Calculated properties

GaAlS2 [P3m1] by rev-vdW-DF2 -> volume per atom 22 Å³/atom
rock-salt SrO [Fm-3m] by DFT (PBEsol) -> bulk modulus 94 GPa [observed: bulk modulus 91.2 GPa]
zinc-blende indium(III) phosphide [No. 216] by GW (G0W0 from PBE) -> theoretical E_g 1.2 eV [observed: band gap 1.35 eV (sphalerite, at Γ)]
2H-SnS2 [P-3m1], +2% biaxial strain in the (0001) plane, other dimensions held by SevenNet-l3i5+D3(BJ) (machine-learned potential) -> elastic strain energy 8.346 meV per atom, average in-plane stress (tensile positive) 2.788 GPa
hexagonal nickel nitride by RPBE -> mean density of states in a window of roughly ±0.2 eV centred on E_F 0.596 states/eV per atom
tetragonal Ag₂As₄Ba [No. 139] by r2SCAN+rVV10 -> theoretical E_g 0.0 eV
cubic BiCdNa₂ [No. 225] by DFT (r2SCAN) -> E_form -0.3 eV/atom
Cs3Au3SbP [R3m] by hybrid DFT (HSE06) -> net magnetization 0.0 μ_B/atom